1. NbCoSn (F-43m), electrons: HSE06+SOC Seebeck coefficient at 600 K (doping 1e+18 per cm³) -679 μV/K, Seebeck coefficient at 600 K (doping 1e+19 per cm³) -481 μV/K, Seebeck coefficient at 600 K (doping 1e+20 per cm³) -287 μV/K, Seebeck coefficient at 600 K (doping 1e+21 per cm³) -120 μV/K
2. Mo(110) on BaF2(110) (fluorite structure): r2SCAN+rVV10 spacing 2.33 Å
3. La3AlCrS7 (No. 4), (10-1) surface plane, S-terminated, with S and La beneath, from the bulk band edges: HSE surface electron affinity 3.36 eV
4. Na2BiS3 (No. 2): r²SCAN energy above hull 63 meV/atom, cohesive energy 3.07 eV/atom, density 4.01 g/cm³, formation energy with spin-orbit coupling -0.813 eV/atom
5. Mg4ZnGa (No. 166): r²SCAN states at the Fermi level 0.43 per eV per atom
6. CaMg5As4 (No. 164): r²SCAN calculated band gap 1.51 eV
7. Sn4Bi (No. 166): r2SCAN+rVV10 reflectance (450 nm) 83 %, reflectance (550 nm) 83 %, reflectance (633 nm) 81 %, reflectance (650 nm) 81 %
8. AgGaSiSe4 (No. 82): r2SCAN+rVV10 and r2SCAN electron Frohlich coupling 0.412, electron polaron binding 12 meV, electron polaron mass 0.24 m_e, hole Frohlich coupling 0.854, hole polaron binding 25 meV, hole polaron mass 1.1 m_e
9. Rb2Pb4O7 (No. 2), (010) surface plane, Rb2PbO2-terminated, with O beneath: r²SCAN outer atoms move out from slab middle (Rb) -0.19 Å, outer atoms move out from slab middle (Pb) 0.08 Å, outer atoms move out from slab middle (O) -0.07 Å
10. Sr2La2O5 (No. 64): PBEsol ΔSCF, scaled to measurement estimated energy of Ce³⁺'s lowest 4f-5d absorption 2.58 eV
11. Li3Sc3ZrS8 (R-3m): r²SCAN mean Bader basin volume (Li) 3.8 Å³, mean Bader basin volume (Sc) 10.0 Å³, mean Bader basin volume (Zr) 12.1 Å³, mean Bader basin volume (S) 29.4 Å³
12. Ba2Sr2P2O (No. 139), at T = 300 K: r2SCAN+rVV10 frequency below which heat is carried (50%) 38 cm-1, frequency below which heat is carried (90%) 204 cm-1
13. Ba2Ag2AsP (No. 187): r2SCAN+rVV10 gap slope with pressure 3.8 meV/GPa, calculated gap slope with log volume -0.20 eV, calculated least direct gap slope with log volume -3.73 eV, hydrostatic bulk modulus 54.4 GPa
14. Mg5Ag4Au (No. 123): r²SCAN bulk modulus 75 GPa
15. Rb3Y2ScSe6 (No. 12): r2SCAN+rVV10 electron effective mass 0.63 electron masses
16. MgIn3Sn3 (R-3): r²SCAN unscreened plasma energy of free electrons 6.16 eV, lowest plasmon 12.08 eV, plasmonic quality −ε1/ε2 at 633 nm 1.8, sunlight absorbed by an opaque piece 12 %, daylight through a 10 nm film 12 %, width of hyperbolic range 0.00 eV